Simulation summary

[r2SCAN] ZnSnAsP [I2_12_12_1], calculated at 600 K: phonon thermal conductivity = 11 W/m-K, κL (isotopically pure) = 11 W/m-K, lattice thermal conductivity at a grain size of 100 nm = 4.0 W/m-K, lattice contribution to the thermal diffusivity = 6.2 mm²/s, constant-volume volumetric heat capacity ρc_v = 1.70 MJ/(m³ K), heat-capacity-weighted anharmonic phonon linewidth as a percentage of frequency = 2.1
[r2SCAN] SrNb2O6 [C2/m], calculated at 300 K: phonon thermal conductivity = 6.1 W/m-K, κL (isotopically pure) = 6.1 W/m-K, lattice thermal conductivity at a grain size of 100 nm = 4.2 W/m-K, lattice contribution to the thermal diffusivity = 2.8 mm²/s, constant-volume volumetric heat capacity ρc_v = 2.15 MJ/(m³ K), heat-capacity-weighted anharmonic phonon linewidth as a percentage of frequency = 2.2
[r2SCAN] zircon-type LuVO4 [I4_1/amd], calculated at 300 K: phonon thermal conductivity = 6.9 W/m-K, κL (isotopically pure) = 6.9 W/m-K, lattice thermal conductivity at a grain size of 100 nm = 4.9 W/m-K, lattice contribution to the thermal diffusivity = 2.9 mm²/s, constant-volume volumetric heat capacity ρc_v = 2.41 MJ/(m³ K), heat-capacity-weighted anharmonic phonon linewidth as a percentage of frequency = 2.3; vs lab value: thermal conductivity 7.5 W/(m K) (single crystal, along a, undoped, approximate literature average)
[r2SCAN] BaCu(TeO3)2 [C2/c], calculated at 600 K: phonon thermal conductivity = 1.1 W/m-K, κL (isotopically pure) = 1.1 W/m-K, lattice thermal conductivity at a grain size of 100 nm = 0.97 W/m-K, lattice contribution to the thermal diffusivity = 0.49 mm²/s, constant-volume volumetric heat capacity ρc_v = 2.17 MJ/(m³ K), heat-capacity-weighted anharmonic phonon linewidth as a percentage of frequency = 7.0
[r²SCAN+rVV10] CdS [R3m], at 300 K: phonon thermal conductivity = 9.2 W/m-K, κL (isotopically pure) = 9.6 W/m-K, lattice thermal conductivity at a grain size of 100 nm = 4.7 W/m-K, lattice contribution to the thermal diffusivity = 6.0 mm²/s, constant-volume volumetric heat capacity ρc_v = 1.53 MJ/(m³ K), heat-capacity-weighted anharmonic phonon linewidth as a percentage of frequency = 0.91; vs lab value: CdS (P63mc): thermal conductivity 20 W/(m K) (283 K, handbook value)
[r2SCAN] Ba2MgC6O6N6 [R-3], calculated at 600 K: phonon thermal conductivity = 2.0 W/m-K, κL (isotopically pure) = 2.0 W/m-K, lattice thermal conductivity at a grain size of 100 nm = 1.7 W/m-K, lattice contribution to the thermal diffusivity = 0.70 mm²/s, constant-volume volumetric heat capacity ρc_v = 2.84 MJ/(m³ K), heat-capacity-weighted anharmonic phonon linewidth as a percentage of frequency = 3.9
[r2SCAN] rutile-type RuO2, calculated at 300 K: phonon thermal conductivity = 56 W/m-K, κL (isotopically pure) = 59 W/m-K, lattice thermal conductivity at a grain size of 100 nm = 26 W/m-K, lattice contribution to the thermal diffusivity = 19 mm²/s, constant-volume volumetric heat capacity ρc_v = 2.86 MJ/(m³ K), heat-capacity-weighted anharmonic phonon linewidth as a percentage of frequency = 0.52
[r²SCAN+U] MnV2TeO7 [P-1], calculated at 600 K: phonon thermal conductivity = 2.6 W/m-K, κL (isotopically pure) = 2.6 W/m-K, lattice thermal conductivity at a grain size of 100 nm = 2.0 W/m-K, lattice contribution to the thermal diffusivity = 0.88 mm²/s, constant-volume volumetric heat capacity ρc_v = 2.90 MJ/(m³ K), heat-capacity-weighted anharmonic phonon linewidth as a percentage of frequency = 4.1
[r2SCAN] Ba6SnNb4O18 [R-3m], calculated at 600 K: lattice thermal conductivity along the a axis = 2.0 W/m-K, b-axis lattice thermal conductivity = 2.0 W/m-K, LTC along the c-axis = 1.4 W/m-K
[r²SCAN+U] MnIn(BO3)2 [P-1], calculated at 600 K: lattice thermal conductivity along the a axis = 7.1 W/m-K, b-axis lattice thermal conductivity = 5.8 W/m-K, LTC along the c-axis = 5.3 W/m-K
[r2SCAN] Mg2ScTaO6 [R3], calculated at 600 K: phonon thermal conductivity = 4.1 W/m-K, κL (isotopically pure) = 4.1 W/m-K, lattice thermal conductivity at a grain size of 100 nm = 3.1 W/m-K, lattice contribution to the thermal diffusivity = 1.2 mm²/s, constant-volume volumetric heat capacity ρc_v = 3.48 MJ/(m³ K), heat-capacity-weighted anharmonic phonon linewidth as a percentage of frequency = 3.6
[r2SCAN] Cu2Te2O5Br2 [P-4], calculated at 300 K: phonon thermal conductivity = 0.81 W/m-K, κL (isotopically pure) = 0.81 W/m-K, lattice thermal conductivity at a grain size of 100 nm = 0.69 W/m-K, lattice contribution to the thermal diffusivity = 0.42 mm²/s, constant-volume volumetric heat capacity ρc_v = 1.90 MJ/(m³ K), heat-capacity-weighted anharmonic phonon linewidth as a percentage of frequency = 3.1
[r2SCAN] Ca2ScNbO6 [P2_1/c], calculated at 600 K: lattice thermal conductivity along the a axis = 2.9 W/m-K, b-axis lattice thermal conductivity = 2.7 W/m-K, LTC along the c-axis = 2.9 W/m-K
[r2SCAN] La2ReO5 [I4/m], calculated at 300 K: phonon thermal conductivity = 6.1 W/m-K, κL (isotopically pure) = 6.1 W/m-K, lattice thermal conductivity at a grain size of 100 nm = 3.5 W/m-K, lattice contribution to the thermal diffusivity = 2.7 mm²/s, constant-volume volumetric heat capacity ρc_v = 2.24 MJ/(m³ K), heat-capacity-weighted anharmonic phonon linewidth as a percentage of frequency = 2.7
[r2SCAN] herderite (CaBe(PO4)F), calculated at 300 K: lattice thermal conductivity along the a axis = 3.1 W/m-K, b-axis lattice thermal conductivity = 4.3 W/m-K, LTC along the c-axis = 4.4 W/m-K
[r²SCAN+U] Mg3MnO4 [Pmmm], calculated at 600 K: lattice thermal conductivity along the a axis = 10 W/m-K, b-axis lattice thermal conductivity = 8.2 W/m-K, LTC along the c-axis = 7.9 W/m-K
[r2SCAN] Ru2Al3 [I4/mmm], at 600 K (remark: metallic, and in good metals electrons carry most of the heat; by r2SCAN, their part is 87 W/(m K) at 300 K; the lattice part leaves out scattering by electrons, so may be too high): lattice thermal conductivity along the a axis = 9.4 W/m-K, b-axis lattice thermal conductivity = 9.4 W/m-K, LTC along the c-axis = 4.9 W/m-K
[r2SCAN] YAlTiO5 [Pbam], calculated at 600 K: lattice thermal conductivity along the a axis = 3.0 W/m-K, b-axis lattice thermal conductivity = 4.5 W/m-K, LTC along the c-axis = 4.3 W/m-K
[r2SCAN] CdHPO3 [R-3], at 600 K: lattice thermal conductivity along the a axis = 1.2 W/m-K, b-axis lattice thermal conductivity = 1.2 W/m-K, LTC along the c-axis = 1.3 W/m-K
[r²SCAN+rVV10] Ag2GaAlTe4 [I-4], at 300 K: phonon thermal conductivity = 1.6 W/m-K, κL (isotopically pure) = 1.6 W/m-K, lattice thermal conductivity at a grain size of 100 nm = 0.96 W/m-K, lattice contribution to the thermal diffusivity = 1.2 mm²/s, constant-volume volumetric heat capacity ρc_v = 1.31 MJ/(m³ K), heat-capacity-weighted anharmonic phonon linewidth as a percentage of frequency = 2.9
[r2SCAN] YBi2O4I [P4/mmm], at 600 K: phonon thermal conductivity = 2.9 W/m-K, κL (isotopically pure) = 2.9 W/m-K, lattice thermal conductivity at a grain size of 100 nm = 2.5 W/m-K, lattice contribution to the thermal diffusivity = 1.3 mm²/s, constant-volume volumetric heat capacity ρc_v = 2.15 MJ/(m³ K), heat-capacity-weighted anharmonic phonon linewidth as a percentage of frequency = 7.0
[r2SCAN] AgGaGeS4 [I-4], calculated at 300 K: lattice thermal conductivity along the a axis = 2.6 W/m-K, b-axis lattice thermal conductivity = 2.6 W/m-K, LTC along the c-axis = 2.9 W/m-K; vs lab value: AgGaGeS4 (Fdd2): thermal conductivity 0.399 W/(m K) (single crystal, 298 K)
[r2SCAN] LiCu2AsS4 [I-42m], at 300 K: phonon thermal conductivity = 4.8 W/m-K, κL (isotopically pure) = 4.8 W/m-K, lattice thermal conductivity at a grain size of 100 nm = 2.4 W/m-K, lattice contribution to the thermal diffusivity = 2.4 mm²/s, constant-volume volumetric heat capacity ρc_v = 1.97 MJ/(m³ K), heat-capacity-weighted anharmonic phonon linewidth as a percentage of frequency = 3.7
[r2SCAN] DyWO4Cl [C2/m], calculated at 300 K: phonon thermal conductivity = 1.8 W/m-K, κL (isotopically pure) = 1.8 W/m-K, lattice thermal conductivity at a grain size of 100 nm = 1.5 W/m-K, lattice contribution to the thermal diffusivity = 0.94 mm²/s, constant-volume volumetric heat capacity ρc_v = 1.89 MJ/(m³ K), heat-capacity-weighted anharmonic phonon linewidth as a percentage of frequency = 4.4